Simulation summary

tetragonal Li2BaSiSe4 (I-42m), at 600 K / r²SCAN+rVV10 / κL along a 1.5 W/m-K / LTC along the b-axis 1.5 W/m-K / lattice thermal conductivity along [001] 1.3 W/m-K
rock-salt lutetium(III) nitride, at 300 K / r²SCAN / frequency below which phonons contribute 50% of κL in 100 nm grains 130 cm^-1 / frequency below which phonons contribute 90% of κL in 100 nm grains 378 cm^-1
Ti4CuC3 (P63/mmc) / r²SCAN / plasma energy 3.19 eV / r.m.s. Fermi speed 3.05 ×10⁵ m/s / electrical resistivity times electron MFP 16.5 ×10⁻¹⁶ Ω m² / ωp,min 2.66 eV / maximum plasma energy ħω_p 3.42 eV / product of resistivity and electron mean free path along the most favourable axis 14.7 ×10⁻¹⁶ Ω m²
monoclinic YScTe4 (C2/m) / GGA-PBEsol / average volume per atom 27.4 Å^3/atom
tetragonal chalcocite (dicopper sulfide), point defect Mg(Cu) / HSE / (+1/0) donor level above the valence band 1.72 eV / (+1/0) donor level below the conduction band 0.02 eV
cubic Y4AuGa12 (Im-3m) / r²SCAN / plasma energy 4.06 eV / r.m.s. Fermi speed 6.18 ×10⁵ m/s / electrical resistivity times electron MFP 20.2 ×10⁻¹⁶ Ω m²
hexagonal YRh5 (P6/mmm), (20-21) facet / r²SCAN / surface energy γ 1.93 J m⁻²
orthorhombic CuSbS (Pnma) / HSE / computed direct band gap 0.65 eV / computed fundamental gap including spin–orbit effects 0.58 eV / computed direct band gap with SOC 0.61 eV
rhombohedral InGeSb2 (R-3m) / GGA-PBEsol / lowest zone-centre optic mode frequency (negative when imaginary) 91.09 cm^-1
Cu2ZnSnSe4 (I-42m) / rVV10 / average volume per atom 24.4 Å^3/atom; vs experiment: volume 22.93 Å³/atom (diffraction)
claudetite (As2O3) (P21/c), on the r2SCAN+rVV10 structure / HSE / computed direct band gap 5.23 eV; vs experiment: band gap 4.0 eV (monoclinic)
Ba2ScHfSe6 (Fm-3m) / r²SCAN+rVV10 / formation energy from the elements -1.86 eV atom⁻¹